First-principles data

formula; space group; case; functional; remark; highest phonon wavenumber at q = 0 (without LO–TO splitting) [cm⁻¹]; experiment
Gd₃ScO₆; R3̄; -; DFT-r2SCAN; without LO-TO splitting; 616; -
Pb₂CdSn₃Se₆; C2/m; -; PET-MAD-S 1.6 (machine-learned potential); without LO-TO splitting; 159; -
BaMnSn₂Se₄; Cmcm; -; r²SCAN+rVV10; "has imaginary modes; without LO-TO splitting"; 234; -
B2 PdAl; -; +2.4% biaxial (001) strain at constant perpendicular cell length; DFT (LDA); without LO-TO splitting; 213; -
MgCd3Te4; P3m1; -; DFT-HSE06; without LO-TO splitting; 258; -
K2SO4; Pnma; -; BEEF-vdW; without LO-TO splitting; 1115; highest zone-centre phonon = 1146 cm⁻¹ (powder, Raman)
barringerite (diiron phosphide); -; -; DFT-r2SCAN; without LO-TO splitting; 455; -
Ta₃Pd; Pm3̄n; -; DFT (LDA); without LO-TO splitting; 245; -
SrMgNiH₄; P2₁3; -; DFT-r2SCAN; without LO-TO splitting; 1615; -
TiNb₄; C2/m; -; DFT-PBEsol; without LO-TO splitting; 190; -
Cu2BeSiS4; I-42m; -; DFT-r2SCAN; without LO-TO splitting; 570; -
WMoCuPt; Pmmm; -; DFT-PBEsol; without LO-TO splitting; 223; -
In₃GaTe₂SeS; Cm; -; PET-OMAD-S+D3(BJ) (machine-learned potential); without LO-TO splitting; 291; -
TiRuAl2; F-43m; at 8 GPa; B1WC; without LO-TO splitting; 414; -
potassium zinc pyrophosphate; P4₂/mnm; -; DFT-r2SCAN; without LO-TO splitting; 1251; -
Zn₅S₄Se; I4̄; -; DFT-PBEsol; without LO-TO splitting; 334; -
NbV₃O₁₀; P4̄m2; -; r²SCAN+rVV10; "has imaginary modes; without LO-TO splitting"; 983; -
Sr₂Pt₂GaGe; P4mm; -; DFT-HSE06; without LO-TO splitting; 175; -
α-manganese selenide; Fm3̄m; -; DFT-r2SCAN; without LO-TO splitting; 151; -
Ra2YAsO6; Fm-3m; -; DFT-r2SCAN; without LO-TO splitting; 694; -
Cd2Hg2SeTe3; P3m1; -; DFT-r2SCAN; without LO-TO splitting; 164; -
Ga₃AlSb₄; Amm2; ε_[001] = -1.2%, uniaxial; DFT (LDA); without LO-TO splitting; 329; -
Hf₅S₂Se₆Te₂; P3m1; -; r²SCAN+rVV10; without LO-TO splitting; 305; -
SnGeS4; I-4; -; DFT-HSE06; without LO-TO splitting; 400; -
AgCuVO₄; Pnma; -; DFT-r2SCAN; without LO-TO splitting; 874; -
CdHg2Zn2Se5; R3m; -; DFT-PBEsol; without LO-TO splitting; 221; -
GeSb₂S₄; R3̄m; -; r²SCAN+rVV10; without LO-TO splitting; 294; -
Ti₂TaNb₃; P1̄; -; DFT-PBEsol; without LO-TO splitting; 218; -
SrPdGa₃; I4mm; -; DFT-PBEsol; without LO-TO splitting; 202; -
W₂Rh; Fd3̄m; using the Cr₂Rh cell parameters; DFT-HSE06; without LO-TO splitting; 449; -
Na₃WO₃F₃; R3; ε_[0001] = +2.4%, uniaxial; DFT-r2SCAN; without LO-TO splitting; 933; -
KSc2NbO6; R3; on the lattice of KLu2NbO6; DFT-PBEsol; without LO-TO splitting; 665; -